{"formula": "V3Fe2P6O24Te", "sg": "P1", "xc": "r²SCAN+U", "energy above hull [meV/atom]": 49, "density [g/cm³]": 3.60, "formation energy with spin-orbit coupling [eV/atom]": -2.280}
{"formula": "ML GaTe contacted by ZrSiSe", "xc": "r²SCAN+rVV10", "unrelaxed work of separation [J/m²]": 0.280, "spacing [Å]": 3.40, "work function of the contact [eV]": 4.91, "change of vacuum level on adding the sheet [eV]": -0.0640}
{"formula": "RhNbGe", "sg": "Pnma", "case": "holes", "xc": "HSE06+SOC", "Seebeck coefficient at 900 K (doping 1e+18 per cm³) [μV/K]": 15, "Seebeck coefficient at 900 K (doping 1e+19 per cm³) [μV/K]": 15, "Seebeck coefficient at 900 K (doping 1e+20 per cm³) [μV/K]": 17, "Seebeck coefficient at 900 K (doping 1e+21 per cm³) [μV/K]": 34}
{"formula": "In2CuAgTe4", "sg": "I-42m", "xc": "HSE06+SOC", "undoped Seebeck coefficient with scattering by density of states (300 K) [μV/K]": -865, "undoped Seebeck coefficient with scattering by density of states (600 K) [μV/K]": -430, "undoped Seebeck coefficient with scattering by density of states (900 K) [μV/K]": -287}
{"formula": "Ni3Zr2Si5", "sg": "Ibam", "xc": "r²SCAN", "plasma frequency [eV]": 2.47, "rms Fermi velocity [×10⁵ m/s]": 3.82, "resistivity times mean free path [×10⁻¹⁶ Ω m²]": 33.0, "lowest plasma frequency [eV]": 2.38, "highest plasma frequency [eV]": 2.53, "resistivity times mean free path along best axis [×10⁻¹⁶ Ω m²]": 30.8}
{"formula": "Sc6MoO12", "sg": "R-3", "case": "interstitial Sc", "xc": "r²SCAN with HSE06 band edges", "remark": "further charges may be stable", "unpaired electrons (charge +3)": 0.00, "unpaired electrons (charge +2)": 1}
{"formula": "PtSSe", "sg": "R-3m", "xc": "r²SCAN+D3(BJ)", "lattice constant a [Å]": 3.623, "lattice constant c [Å]": 32.05, "density [g/cm³]": 8.373, "mean distance to the nearest neighbour [Å]": 2.436, "shortest distance from S to its first shell of neighbours [Å]": 2.411, "longest distance from S to its first shell of neighbours [Å]": 2.411}
{"formula": "Ca4AuGa", "sg": "C2/c", "xc": "r²SCAN", "daylight through a 10 nm film [%]": 49, "width of hyperbolic range [eV]": 0.00, "mean interband ε2 from 800 to 2500 nm": 34}
{"formula": "GaIn5P2As4", "sg": "P4mm", "xc": "TM", "remark": "doubtful: it includes the strain energy of another functional's geometry", "formation energy [eV/atom]": -0.03}
{"formula": "C14 Fe2Sc", "xc": "GGA-PBEsol", "magnetic moment [μB/atom]": 0.79, "observed": "net moment 0.773 μB/atom (at 4 K, from magnetisation isotherms, on a powder)"}
{"formula": "Pt2Ti5C3", "sg": "R-3m", "xc": "r²SCAN", "absorption of a small sphere in water (400 to 700 nm) [μm²/μm³]": 13, "absorption of a small sphere in water (700 to 1350 nm) [μm²/μm³]": 5.9}
{"formula": "Nb2Cs5S4Cl9", "sg": "Immm", "case": "Cl vacancy (VCl), 8l site at (0, 0.25, 0.13), under the defect's most favorable growth conditions", "xc": "r²SCAN+rVV10 with HSE06 band edges", "formation energy with Fermi level at valence band top (charge +1) [eV]": 0.47, "formation energy with Fermi level at valence band top (charge 0) [eV]": 1.46, "formation energy with Fermi level at valence band top (charge -1) [eV]": 2.87, "formation energy with Fermi level at valence band top (charge -2) [eV]": 5.73, "formation energy with Fermi level at valence band top (charge -3) [eV]": 8.85}
{"formula": "TiMnO3", "sg": "Pnma", "xc": "HSE06", "calculated band gap [eV]": 2.80}
{"formula": "m-ZrO2", "case": "Ca on the Zr site paired with C on the O site (CaZr–CO)", "xc": "PBE0", "remark": "C_O(+6) may not be converged", "binding energy (positive if they attract) (C_O(+6) + Ca_Zr(-2) → C_O–Ca_Zr(+4)) [eV]": 3.09}
{"formula": "AlKSiO4", "sg": "I-4", "xc": "r²SCAN", "formation energy [eV/atom]": -3.01, "observed": "AlKSiO4 (kalsilite, P63): formation enthalpy -2111.8 kJ/mol (298 K)"}
{"formula": "ZrYF6", "sg": "Fm-3m", "case": "under uniaxial strain of +1.5% in the [110] direction", "xc": "r²SCAN", "volume [Å³/atom]": 19.6}
{"formula": "BaTeSe", "sg": "Cc", "xc": "r²SCAN+rVV10", "rms displacement at 298 K (Ba, a) [Å]": 0.145, "rms displacement at 298 K (Ba, b) [Å]": 0.137, "rms displacement at 298 K (Ba, c) [Å]": 0.131, "rms displacement at 298 K (Te, a) [Å]": 0.149, "rms displacement at 298 K (Te, b) [Å]": 0.136, "rms displacement at 298 K (Te, c) [Å]": 0.145}
{"formula": "Ga2Pd2CaSr", "sg": "P-3m1", "xc": "r²SCAN", "wavelength (dip in reflectance) [nm]": 600, "reflectance (dip in reflectance) [%]": 64}
{"formula": "SrGeF6", "sg": "Fm-3m", "xc": "HISS", "calculated smallest direct gap [eV]": 9.985}
{"formula": "BNbO4", "sg": "F-43m", "xc": "r²SCAN", "lowest optical phonon at the zone centre (negative if imaginary) [cm⁻¹]": -30.43, "mean electronic relative permittivity": 2.697, "long-wavelength refractive index (mean over directions)": 1.642, "birefringence (extraordinary less ordinary index)": 0.000}
{"formula": "Np", "sg": "P4/nmm", "case": "(100) surface, 11.4 Å film", "xc": "PET-OMat-S (machine-learned potential)", "surface energy [J/m2]": 1.50}
{"formula": "LiMgPdSn-type CoFeMnGe", "xc": "r²SCAN", "interband ε2 (0.5 eV)": 34, "interband ε2 (0.75 eV)": 42, "interband ε2 (1 eV)": 23, "interband ε2 (1.25 eV)": 23, "interband ε2 (1.5 eV)": 23, "interband ε2 (2 eV)": 16}
{"formula": "CuPbRbF6", "sg": "Imma", "xc": "r²SCAN", "volume [Å³/atom]": 16.6}
{"formula": "Tl3KCs2Cl6", "sg": "C2/m", "xc": "r²SCAN+rVV10", "mean Bader basin volume (Cs) [Å³]": 36.2, "mean Bader basin volume (K) [Å³]": 21.9, "mean Bader basin volume (Tl) [Å³]": 32.4, "mean Bader basin volume (Cl) [Å³]": 35.0}
{"formula": "ottemannite Sn2S3", "sg": "Pnma", "xc": "MPB, on r²SCAN with the gap of HSE06", "shortest wavelength at which a waveguide's dispersion is anomalous [nm]": 1306}
{"formula": "Pd3RhAs8", "sg": "R-3", "xc": "r²SCAN", "shear modulus [GPa]": 53.5, "Young's modulus [GPa]": 141, "Poisson ratio": 0.32, "density [g/cm³]": 7.83, "hydrostatic bulk modulus [GPa]": 128, "universal anisotropy index": 0.60}
{"formula": "Ca5Al6O14", "sg": "Cmc21", "case": "at 600 K", "xc": "r²SCAN", "cubic forces at classical thermal displacements percent of harmonic": 21, "four phonon percent of heat carrying phonons scattering": 16, "tunnelling percent of conductivity": 53}
{"formula": "PbBiO5P", "sg": "P-1", "xc": "r²SCAN", "electron density of states mass [m_e]": 0.91, "effective density of conduction states at 300 K [per cm³]": 2.2e+19, "distance to the next conduction band [eV]": 0.39, "hole mass [m_e]": 3.4, "hole density of states mass [m_e]": 5.4, "effective density of valence states at 300 K [per cm³]": 3.1e+20}
{"formula": "NbMoO4", "sg": "Cmmm", "xc": "r²SCAN+U", "energy above hull [meV/atom]": 13, "density [g/cm³]": 5.85}
{"formula": "Sn15Zn16CrSb16As16", "sg": "P1", "xc": "r²SCAN+rVV10", "formation energy [eV/atom]": -0.14}
{"formula": "delafossite GaAgO2", "sg": "R-3m", "case": "under uniaxial strain of -3% in the [0001] direction", "xc": "r²SCAN", "lowest optical phonon at the zone centre (negative if imaginary) [cm⁻¹]": 83.01}
{"formula": "A15 V3Pd", "sg": "Pm-3n", "case": "Hf substituting for V, 1 in 24", "xc": "r²SCAN", "lattice constant a [Å]": 4.810, "mean distance from the doped site to its 14 nearest neighbours [Å]": 2.856, "change in volume per atom [%]": 1.822}